Calculated properties

With r²SCAN, we obtain for trigonal BaPtNpO$_6$ (P312) a V/N of 16.4 Å³ per atom.

With PBEsol, we obtain for triclinic TlTeS (P1) ((001)-plane biaxial strain: +0.75%) a V/N of 28.9 Å³ per atom.

Calculations on kesterite Cu$_2$HgSnSe$_4$ with HSE06 yield a V/N of 25.0 Å³ per atom. Experiment gives Cu2HgSnSe4 (I-42m) a volume of 24.25 Å³/atom (diffraction).

With r²SCAN, we obtain for alpha-niobium dioxide (I4$_1$/a) a V/N of 11.8 Å³ per atom. In the lab, it shows a volume of 11.71 Å³/atom (diffraction).

With MACE-MPA-0 (machine-learned potential), we obtain for trigonal MgZnSi$_2$O$_6$ (P3m1) a V/N of 9.8 Å³ per atom.

Calculations on orthorhombic CaCu$_2$ZnGa (Imm2) with r²SCAN yield a V/N of 17.5 Å³ per atom.

With HSE06, we obtain for orthorhombic Sc$_3$Sb$_2$Se (Immm) a V/N of 23.5 Å³ per atom.

Calculations on monoclinic Mg$_2$Zn$_2$S$_3$Se (C2/m) with PBEsol yield a V/N of 17.2 Å³ per atom.

Calculations on La2ZrCo (Pnma) with r²SCAN yield a V/N of 26.3 Å³ per atom.

With r²SCAN, we obtain for Ba2Ca(PO4)2 (C2/m) a V/N of 17.1 Å³ per atom.

With EAM (force field), we obtain for cubic TaAu (Pm$\bar{3}$m) (1:1 superlattice) a V/N of 18.4 Å³ per atom.

With r2SCAN+rVV10, we obtain for orthorhombic Fe$_3$Pd$_2$Sb$_{10}$ (P2$_1$2$_1$2) a V/N of 21.4 Å³ per atom.

Calculations on tetragonal Tl$_2$SeF (P4/nmm) with r2SCAN+rVV10 yield a V/N of 26.2 Å³ per atom.

Calculations on rhombohedral Y$_4$Zn$_3$Ga (R$\bar{3}$m) with PBEsol yield a V/N of 21.9 Å³ per atom.

With r²SCAN, we obtain for SrCe2ZnN4 (Cmcm) a V/N of 15.6 Å³ per atom.

With r²SCAN, we obtain for monoclinic Pa$_2$MgSb$_2$N$_2$ (C2/m) a V/N of 20.3 Å³ per atom.